Computed values

HSE06 hybrid DFT predicts that rock-salt thallium chloride (space group Fm-3m) has a calculated least direct gap of 3.02 eV, a calculated band gap with spin-orbit coupling of 2.81 eV and a calculated least direct gap with spin-orbit coupling of 2.81 eV. As measured, TlCl (Pm-3m) has a smallest direct gap of 3.42 eV and a band gap of 3.22 eV (indirect).

r2SCAN meta-GGA gives ZnGa12Al6 (space group R-3) a volume of 18.5 Å³/atom.

r2SCAN meta-GGA predicts that Mg2ZrPt5 (space group I4/mmm) has a reflectance (450 nm) of 64 %, a reflectance (550 nm) of 57 %, a reflectance (633 nm) of 54 % and a reflectance (650 nm) of 53 %.

r2SCAN meta-GGA predicts that substitutional Fe on the Ir site (FeIr) (next to 7 Ir and 5 Ti) in TiIr2 (space group C2/m) (1 in 24) has a density of states within about 0.4 eV of the Fermi level of 0.577 states/eV per atom, a spin polarisation near the Fermi level of -1.95 %, a net spin moment of the cell of 1.98 μB and a largest spin moment on one atom of 2.705 μB.

r2SCAN with HSE06 band edges gives interstitial H (H_i) in AgNb3O8 (space group Ibam) (in equilibrium with the phases into which the crystal would decompose) (remark: further charges may be stable) a formation energy with Fermi level at valence band top (charge +1) of -0.63 eV and a formation energy with Fermi level at valence band top (charge -1) of 5.51 eV.

HSE06 hybrid DFT predicts that KCuHfSeS2 (space group Cmcm) has a calculated least direct gap of 1.34 eV, a calculated band gap with spin-orbit coupling of 1.30 eV and a calculated least direct gap with spin-orbit coupling of 1.32 eV.

HSE06 hybrid DFT predicts that substitutional Pb on the Hf site (PbHf) in a-La0.1818Hf0.1818O0.6364 (mean over sites) (remark: this method failed its lab check; a learned potential made the glass) has a transition level above valence band (0/-1) of 2.82 eV, a transition level below conduction band (0/-1) of 2.51 eV, a transition level above valence band (-1/-2) of 1.69 eV, a transition level below conduction band (-1/-2) of 3.64 eV, a transition level above valence band (0/-2) of 2.26 eV and a transition level below conduction band (0/-2) of 3.07 eV.

r2SCAN+rVV10 gives CuC5O2N2H3Br (space group Pmc21) a field gradient Vzz (Br) of 27.3 ×10²¹ V/m², a field gradient's asymmetry (Br) of 0.29, a quadrupole coupling size (Br) of 204 MHz and a highest NQR line (Br) of 103 MHz.

r2SCAN+rVV10 predicts that Ba2NiWO6 (space group Fm-3m) has a volume of 13.0 Å³/atom. Experimentally, Ba2NiWO6 (Fm-3m) has a volume of 13.11 Å³/atom (diffraction).

r2SCAN+rVV10 gives C12H12N2O5 (space group P-1) an energy above hull of 316 meV/atom, a cohesive energy of 4.91 eV/atom and a density of 1.60 g/cm³.

RS-DDH gives C26H16O2 (space group P2/c) a calculated band gap of 4.26 eV.

PET-OMAD-S (machine-learned potential) predicts that PdB (space group P-3m1) (remark: without LO-TO splitting) has a highest zone-center phonon frequency of 602 cm-1.

r2SCAN meta-GGA gives NdFe4Al8 (space group I4/mmm) a shear modulus of 84.0 GPa, a Young's modulus of 201 GPa, a Poisson ratio of 0.19, a density of 4.99 g/cm³, a hydrostatic bulk modulus of 109 GPa and a universal anisotropy index of 0.29.

r2SCAN+rVV10 gives the fcc platinum (100)/fcc rhodium (100) interface, lattice match 3 a work of separation of 5.58 J/m², a shortest distance across of 2.74 Å and a contact potential of 0.712 eV.

isotropic Eliashberg theory in r2SCAN gives Sc3RuB7 (space group Cmcm) a superconducting temperature by isotropic Eliashberg theory of 0.0 K.

r2SCAN meta-GGA predicts that ScNpO4 (space group Cmmm) has a distance to the next valence band of its spin of 0.54 eV.

r2SCAN+rVV10 with HSE06 band edges gives Fm-3m MgS(100) on R-3m RbLuS2(10-14) a valence offset (film less substrate) of -0.376 eV and a conduction offset (film less substrate) of 0.225 eV.

r2SCAN meta-GGA predicts that Cr5Ir6Si (space group Immm) has a plasma frequency of 2.88 eV, a rms Fermi velocity of 3.16 ×10⁵ m/s, a resistivity times mean free path of 20.0 ×10⁻¹⁶ Ω m², a lowest plasma frequency of 1.78 eV, a highest plasma frequency of 3.58 eV and a resistivity times mean free path along best axis of 13.2 ×10⁻¹⁶ Ω m².

r2SCAN meta-GGA predicts that Mg2Pt4Al3 (space group Cmce) has a states at Fermi level with spin-orbit coupling of 0.32 per eV per atom and a cohesive energy with spin-orbit coupling of 4.79 eV/atom.

DFT (PBEsol) gives Ba2OPo (space group P4/nmm) a mean electron effective mass of 0.33 m_e.

r2SCANh gives AgGaP2Se6 (space group P-31c) (+1% biaxial strain in the (0001) plane, other dimensions held) a calculated band gap of 1.44 eV. Experimentally, unstrained AgGaP2Se6 (α, orthorhombic, Pbca) has a band gap of 2.6 eV.

r2SCAN with spin–orbit coupling gives p-type transport in chalcopyrite copper aluminum disulfide (space group I-42d) a highest power factor over relaxation time (300 K) of 12 ×10¹⁰ W/(m K² s), a highest power factor over relaxation time (600 K) of 34 ×10¹⁰ W/(m K² s) and a highest power factor over relaxation time (900 K) of 46 ×10¹⁰ W/(m K² s).

r2SCAN+U gives Li2CeCoO4 (space group I-42m) an energy above hull of 82 meV/atom and a density of 5.25 g/cm³.

r2SCAN+rVV10 predicts that La4RhSe2S (space group P2/m) has an elastic constant (C44) of 49.6 GPa, an elastic constant (C55) of 23.2 GPa, an elastic constant (C66) of 35.4 GPa, an elastic constant (C15) of 7.2 GPa, an elastic constant (C25) of 9.3 GPa and an elastic constant (C35) of 5.9 GPa.